First-principles data

Compound & Symmetry & Case & expt. & Functional & Remark & Result \\
\hline
PbS3 & P21/m, monoclinic & negative charge carriers (e⁻) & - & r²SCAN + spin-orbit coupling & The undoped crystal's own electrons and holes change the coefficient by 10 μV/K or more up to 10¹⁸ per cm³ at 600 K and up to 10¹⁹ at 900 K, and the second set's often at heavier doping and lower temperature too. Those values hang on the gap, and on giving electrons and holes the same relaxation time. r2SCAN usually makes a gap too narrow. HSE06 gives these bands a gap of 0.60 eV & absolute Seebeck coefficient S(T = 900 K) at doping level N = 1e+18 cm⁻³ -42 μV/K; absolute Seebeck coefficient S(T = 900 K) at doping level N = 1e+19 cm⁻³ -225 μV/K; absolute Seebeck coefficient S(T = 900 K) at doping level N = 1e+20 cm⁻³ -196 μV/K; absolute Seebeck coefficient S(T = 900 K) at doping level N = 1e+21 cm⁻³ -87 μV/K \\
GaTiVO6 & P42nm, tetragonal & - & - & r²SCAN & - & hole effective mass mh* in the (001) plane 1.7 m_0; effective mass of holes in the c direction 2.8 m_0 \\
ScGe2 (scandium digermanide) & Cmcm, orthorhombic & - & - & r²SCAN & - & Drude plasma frequency in the a direction 5.6 eV; plasma frequency along the b axis 4.2 eV; ħω_p,c 6.6 eV \\
C14H18O7 & P21 & - & - & r²SCAN+rVV10 & - & hole effective mass along the b axis 16 m_0; effective hole mass parallel to a 23 m_0 \\
Ge4SiC3 & Pmm2, orthorhombic & - & - & TPSS & - & theoretical minimum direct band gap 0.545 eV \\
Ta4AuC2P & P-6m2, hexagonal & - & - & r²SCAN & - & E_f -0.67 eV per atom \\
Nb2Sb2S7 & Imm2 & - & - & r²SCAN+rVV10 shifted to the HSE06 gap & - & refractive index along the a axis at 589 nm 3.15; nb(589 nm) 4.82; refractive index along the c axis at 589 nm 3.02 \\
Sc5FePd4 & P4/mmm, tetragonal & - & - & MS0 & - & theoretical band gap Eg 0.00 eV \\
CaRh3Si2 & Imma, orthorhombic & - & - & r²SCAN & - & E_f -0.99 eV per atom \\
Cd5S3SeTe & R3m, rhombohedral & - & - & r²SCAN & - & crystal density 6.427 g/cc; average distance from each atom to its closest neighbor 2.788 angstrom; unit cell dimension a 3.968 angstrom; unit-cell edge length c 49.15 angstrom; avg. NN distance at the Cd site (6 neighbors) 2.819 angstrom \\
Si2Se & Cmcm, orthorhombic & As incorporated on the Se sublattice, at the allowed chemical potentials that minimize its formation energy & - & r²SCAN+rVV10 with HSE06 band edges & - & E_f(q = +1, EF = E_VBM) 1.27 eV; E_f(q = 0, EF = E_VBM) 0.76 eV; E_f(q = -1, EF = E_VBM) 1.14 eV \\
La3Ga2AlCr2O12 & I41/acd, tetragonal & - & - & r²SCAN & - & E_f -2.99 eV per atom \\
Zn2Ti3O8 & P63mc & - & - & r²SCAN+U & - & E_f -2.78 eV per atom \\
NaIF6 & R-3, rhombohedral & - & - & SevenNet-0 (machine-learned potential) & doubtful: it relaxed to a cell whose proportions differ from the given one's by over 8% & volume 15.8 A^3/atom \\
WNi5Cu2 & I4/mmm & - & - & r²SCAN & - & plasma frequency 3.41 eV; root-mean-square Fermi velocity 2.33 ×10⁵ m/s; resistivity–mean free path product (ρλ) 12.1 ×10⁻¹⁶ Ω m²; lowest free-carrier plasma energy 3.33 eV; max. plasma freq. 3.45 eV; ρλ product along the best axis 11.4 ×10⁻¹⁶ Ω m² \\
CoPt3 & Pmm2 & - & - & r²SCAN & - & intensity reflection coefficient at 450 nm 63 %; intensity reflection coefficient at 550 nm 68 %; intensity reflection coefficient at 633 nm 70 %; intensity reflection coefficient at 650 nm 70 % \\
YZr2Ru & Immm, orthorhombic & - & - & r²SCAN & - & mean Y Bader volume 16.5 Å³; mean Zr Bader volume 21.4 Å³; mean Ru Bader volume 29.3 Å³ \\
Sc6P2N & P21/c & - & - & r²SCAN & - & nearest-neighbour bond length d(Sc–N) 2.22 angstrom; nearest-neighbour bond length d(Sc–P) 2.63 angstrom \\
C13H11N3O2Os & P-1, triclinic & - & - & r²SCAN+rVV10 & - & energy above the hull (EAH) 217 meV atom⁻¹; cohesive energy Ec 5.28 eV per atom; crystal density 2.43 g/cc; DFT+SOC formation energy -0.121 eV per atom \\
CdZn3S4 & P-4m2 & - & - & GGA-PBEsol & without LO-TO splitting & highest optical phonon frequency at Γ 324 cm-1 \\
ν-dysprosium borate & - & - & - & r²SCAN & - & volume 11.0 A^3/atom \\
NaMgIrH6 & P-43m, cubic & - & - & r²SCAN shifted to the HSE06 gap & - & E_onset (direct absorption, α = 10/μm) 6.04 eV; direct absorption coefficient at 589 nm 0.00 per μm; theoretical maximum power conversion efficiency of a 0.5 μm thick solar cell from direct absorption 0.0 % \\
MnS (manganese(II) sulfide) & P42/mnm, tetragonal & at p = 5 GPa & MnS (F-43m) at ambient pressure: volume 21.95 Å³/atom (diffraction) & MACE-MPA-0 (machine-learned potential) & - & volume 16.5 A^3/atom \\
Mg15HgCd8Te8Se16 & P1, triclinic & (-111) slab & - & r²SCAN & - & surface energy σ 0.37 J m⁻² \\